Calculated properties

linear response in PBEsol gives Ti2MoPdCd (I4mm) a total EPC strength of 0.32. DFT-PBE gives Pb2Ge3C5 (C2, monoclinic) a harmonic mean of the directional hole effective masses of 0.227 m_e. PBEsol+DMFT at 600 K, paramagnetic gives A-site-ordered perovskite V4Cu3CaO12 an effective mass enhancement from dynamical mean-field theory of 3.3, a DMFT-calculated electronic heat capacity coefficient per f.u. of 117.6 mJ/(mol K²), a largest equal-time local moment ⟨m_z²⟩^(1/2) from dynamical mean-field theory (DMFT) of 1.61 μB, a DMFT long-time local moment along one axis in the paramagnetic state, maximum over sites of 0.6 μB and a gap in the paramagnetic DMFT spectral function of 0.0 eV. DFT (LDA) gives the Sn2Cr(0001) surface (P6422, hexagonal) (film thickness 12.4 Å) a net spin moment of 0.82 Bohr magnetons per atom. DFT-r2SCAN predicts that In8MgSr (P4/m, tetragonal) has a width of the photon-energy range with indefinite permittivity of 0.00 eV, a C* (CIE L*C*h) of 1, a CIE L* of 92, a colour coordinate a* of 1, a b* component in CIE L*a*b* color space of -1 and a lowest plasma energy ħω_p over all polarisations of 5.52 eV. r²SCAN+rVV10 gives SnAuRbTe3 (P4cc, tetragonal) an elastic shear modulus of 9 GPa and a Young's modulus (Y) of 24 GPa. the Bethe-Salpeter equation (on r²SCAN's bands, from G0W0's gap) predicts that Sn2OF2 (C2/m) (gap: G0W0) has a calculated excitation energy of the lowest bright exciton (using the G0W0 quasiparticle gap) of 3.81 eV. DFT-r2SCAN predicts that BiTl2AuBa (Cmcm, orthorhombic) has a net spin moment of 0.00 Bohr magnetons per atom. DFT (LDA) gives ordered Mg0.875Zn0.125O (Cmmm, orthorhombic) a calculated minimum direct band gap of 4.309 eV. DFT-r2SCAN predicts that SrB6O10 (P31, trigonal) has a clamped-ion dielectric permittivity ε(∞) of 2.35. DFT-r2SCAN gives PtSn4 (Ccce) an enthalpy of formation of -0.22 eV/atom. DFT-PBE predicts that Na3BS3 (Cc) has a density of 1.82 g/cc, an energy relative to competing phases of 26 meV per atom and a cohesive energy of the solid of 3.60 eV/atom. DFT-r2SCAN gives InSbO4 (I41md, tetragonal) a density of 6.78 g/cc, an energy relative to competing phases of 39 meV per atom and a cohesive energy of the solid of 4.40 eV/atom. Experimentally, InSbO4 (monoclinic) has a density of 6.89 g/cm³. the learned potential PET-OMATPES, at its own relaxed structure and not DFT's gives Pt2CoNaO6 (R3, rhombohedral) a MLFF-relaxed volume of 13.09 A^3/atom, an energy of formation from structural optimisation using only a machine-learning force field of -0.993 eV/atom and an energy above hull after MLIP-only relaxation of 7 meV per atom. r²SCAN+rVV10 gives BiCuK2 (Cmcm, orthorhombic) a min. optical phonon freq. (Γ point) of -30 cm^-1 and a frequency of the highest optical mode at the Γ point (LO–TO splitting included) of 225 cm^-1. r²SCANh gives Sr2ZnMoO6 (I4/m) a calculated E_g^dir of 3.65 eV, a density of 5.83 g/cc and an energy relative to competing phases of 4 meV per atom. HSE06@PBE predicts that ordered Ge1.5Si1.5N4 (Pm, monoclinic) ((001) in-plane biaxial strain of -0.8%) has a calculated minimum direct band gap of 5.027 eV. DFT-PBEsol predicts that Na2HCl (R-3m, rhombohedral) ((0001) in-plane biaxial strain of -2.4%) has an ε_s of 8.0. r²SCAN+rVV10 gives Ca2RuO3Br (Cmcm) a net spin moment of 0.00 Bohr magnetons per atom. DFT (LDA) predicts that Ca3Cd2Hg (P-3m1) has a calculated energy band gap of 0.00 eV. DFT-HSE06 gives CaTl2F4 (I4/mmm, tetragonal) a calculated energy band gap of 4.34 eV. r²SCAN+rVV10 gives WNBr3 (P-1, triclinic) an incompressibility of 16 GPa. r²SCAN+rVV10 gives ZnBaS2 (Cmc21, orthorhombic) an average volume per atom of 24.4 A^3/atom. DFT-HSE06 predicts that Co2IBr5 (Fdd2) has a calculated E_g^dir of 2.21 eV and a calculated E_g^SOC of 1.95 eV. HSE06@PBE predicts that a neutral Mg-on-Zn antisite (site 1 of 2) in MgZn3O4 (I-42m) (32-atom cell) has a calculated maximum bandgap in the neighbourhood of the Fermi energy of 3.250 eV and a calculated E_LUMO − E_HOMO of 3.250 eV. Measurements on MgZn3O4 (alloy, P63mc) find a band gap of 3.83 eV (film, optical absorption). DFT-PBE gives Ru3PrSi2 (P6/mmm, hexagonal) a density of 8.28 g/cc and an electronic DOS g(E_F) of 1.01 per eV per atom. r²SCAN+rVV10 gives NaHF2 (R-3m, rhombohedral) a calculated E_g^dir of 7.86 eV. DFT-PBEsol predicts that copper replacing cadmium (Cu_Cd) in ordered Cd0.5Zn0.5Se0.5Te0.5 (R3m, rhombohedral) (substitution level 1/7) has a ΔE_sub of 1.31 eV. HSEsol predicts that BeCdPN3 (Cc, monoclinic) has an enthalpy of formation of -0.67 eV/atom. DFT-r2SCAN predicts that ordered Na0.5Li0.5BO2 (P21, monoclinic) has an enthalpy of formation of -2.43 eV/atom. r²SCAN, harmonic predicts that Ba5(AsO4)3Cl (P63/m) has a ratio of upper to lower edge energy of the lowest-energy phonon gap with the r2SCAN meta-GGA (taken as 1 if gapless) of 1.51, an upper limit of the r2SCAN phonon spectrum of 854 cm^-1, a lowest zone-centre optical mode frequency calculated with r2SCAN (negative if imaginary) of 57 cm^-1, a barium phonon band centre ω_av (r2SCAN) of 99 cm^-1, an RMS displacement of Ba along one axis at 298 K (r2SCAN) of 0.095 angstrom and an RMS displacement of Ba along one axis at 0 K (r2SCAN) of 0.0384 angstrom. G0W0 with spin-orbit coupling predicts that Bi2GeO5 (Cmc21) has a calculated energy band gap of 3.89 eV. When Bi2GeO5 (orthorhombic, Cmc21) is measured, the optical gap is 3.35 eV (powder, nanostructure, from absorption edge near 370 nm, nanosheet microflowers, UV-vis diffuse reflectance).